First-principles data

Within DFT-r2SCAN, Sc4 Sn3 in I-43d, No. 220 is found to have an average partial charge on scandium by Bader partitioning of 1.45 e and an average partial charge on tin by Bader partitioning of -1.94 e.
Within DFT-r2SCAN, Cd1 Mn1 Te2 in Cm, No. 8 is found to have a calculated band gap Eg of 1.70 eV. Experiment gives Cd1 Mn1 Te2 (alloy, F-43m) a band gap of 2.1 eV (293 K, optical absorption edge).
Y4IrCd in F-43m was studied in DFT-r2SCAN, where its net magnetic moment μ equals 0.00 μ_B/atom.
Within DFT-r2SCAN, the Ca1 Hg5 Pd1(100) surface in P4/mmm, No. 123 (remark: on (100), S next to Ca, H to Pd) is found to have a ΔE‡_diss(H2S*, r²SCAN) of 0.19 eV, a r2SCAN dissociative adsorption energy of H2S (adjacent fragments) of -0.70 eV and a r2SCAN transition-state energy for H2S dissociation of -0.296 eV.
Within PBEsol+DMFT at 600 K with a fixed double counting, paramagnetic, As1 Co3 Hf2 in P6_3/mmc, No. 194 (double counting: fixed, bands: pbesol, kelvin: 600) is found to have an energy gap from paramagnetic DMFT of 0.0 eV, a DMFT mass enhancement of 1.25, a linear specific-heat coefficient γ (DMFT, per f.u.) of 9.6 mJ/(mol K²), a largest dynamically screened local magnetic moment along a single axis in the paramagnetic phase (DMFT) of 0.13 μ_B and a largest DMFT instantaneous on-site magnetic moment (z component) of 1.44 μ_B.
Al3 La9 O2 in P-3m1, No. 164 was studied in DFT-r2SCAN (remark: metallic, and in good metals electrons carry most of the heat), where its Pugh ratio (K/G) equals 1.61, its P-wave velocity VP equals 3.94 km/s, its transverse speed of sound equals 2.29 km/s, its average acoustic velocity equals 2.55 km/s, its ΘD equals 251 K and its minimum lattice thermal conductivity equals 0.52 W/m-K.
Mobile electrons in CrB-type VB was studied in r2SCAN+SOC (remark: The undoped crystal's own electrons and holes change the coefficient by 10 μV/K or more up to 10²¹ per cm³ at 300 K, up to 10²¹ at 600 K and up to 10²¹ at 900 K, and the second set's often at heavier doping and lower temperature too. Those values hang on the overlap, and on giving electrons and holes the same relaxation time. r2SCAN can close a real gap. HSE06 gives these bands no gap), where its Seebeck coefficient S at T = 900 K and doping concentration 1e+18 cm⁻³ equals -38 μV/K, its Seebeck coefficient S at T = 900 K and doping concentration 1e+19 cm⁻³ equals -38 μV/K, its Seebeck coefficient S at T = 900 K and doping concentration 1e+20 cm⁻³ equals -38 μV/K and its Seebeck coefficient S at T = 900 K and doping concentration 1e+21 cm⁻³ equals -36 μV/K.
Within DFT-r2SCAN, Ba1 Ca1 O7 V2 in Pnma, No. 62 (temp. 300 K) is found to have a phonon thermal conductivity in the a direction inside one 100 nm grain of 0.67 W/m-K, a κL ∥ b (within one 100 nm grain) of 0.98 W/m-K and a κL along c in a single 100 nm grain of 0.78 W/m-K.
The Au_Al defect in amorphous O0.6Al0.4 was studied in DFT-HSE06 (remark: this method failed its lab check; a learned potential made the glass), where its standard deviation over sites of the 0/-1 transition level above the valence band edge equals 0.67 eV, its standard deviation over sites of the -1/-2 transition level above the valence band edge equals 0.34 eV and its standard deviation over sites of the 0/-2 transition level above the valence band edge equals 0.50 eV.
Within DFT-r2SCAN, Ni2 Sn1 Tm2 in P4/mbm, No. 127 is found to have a dimensionless electron–phonon coupling (EPC) strength λ of 0.39, a relative contribution of the three lowest phonon branches to λ of 18 %, a superconducting transition temperature neglecting 4f magnetic moments of 0.17 K, an anisotropic-gap critical temperature with the 4f electrons treated as non-magnetic of 0.28 K, a McMillan Tc neglecting 4f magnetic moments of 0.19 K and an Allen–Dynes Tc neglecting 4f magnetic moments of 0.19 K.
Within r2SCAN+U, AgNiF6 in P21/c is found to have an occupation n_4d per Ag atom of 8.9, a VBM-referenced center of mass of the occupied Ag 4d partial DOS of -3.88 eV, an occupation n_3d per Ni atom of 7.8, a VBM-referenced center of mass of the occupied Ni 3d partial DOS of -3.53 eV, an occupation n_2p per F atom of 5.6 and a VBM-referenced center of mass of the occupied F 2p partial DOS of -3.00 eV.
Ba4 O1 Se3 in Pmm2, No. 25 was studied in r2SCAN+rVV10, where its convex hull distance ΔE_hull equals 119 meV per atom, its atomisation energy per atom equals 4.87 eV/atom and its theoretical density equals 5.06 g/cm^3.
Within DFT-r2SCAN, Ce1 S3 Sc1 in Pnma, No. 62 is found to have a convex hull distance ΔE_hull of 0.0 meV per atom, an atomisation energy per atom of 5.71 eV/atom and a theoretical density of 4.15 g/cm^3.
O4 Sn2 Zr1 in P2_1/c, No. 14 was studied in r2SCAN+rVV10, where its elastic shear modulus equals 33 GPa and its Young's modulus E equals 79 GPa.
the In1 O6 V2(010) surface in P-1, No. 2 (O termination above V, from the bulk band edges) was studied in DFT-HSE06, where its E_vac − E_CBM equals 4.26 eV.
Within DFT-r2SCAN, Ruddlesden-Popper Ba2SnO4 in I4/mmm, No. 139 is found to have a root mean square displacement (RMSD) of oxygen atoms along a single axis at 0 K of 6.2 pm, a root mean square displacement (RMSD) of oxygen atoms along a single axis at 300 K of 9.6 pm, a root mean square displacement (RMSD) of tin atoms along a single axis at 0 K of 2.9 pm, a root mean square displacement (RMSD) of tin atoms along a single axis at 300 K of 5.8 pm, a root mean square displacement (RMSD) of barium atoms along a single axis at 0 K of 3.6 pm and a root mean square displacement (RMSD) of barium atoms along a single axis at 300 K of 8.1 pm.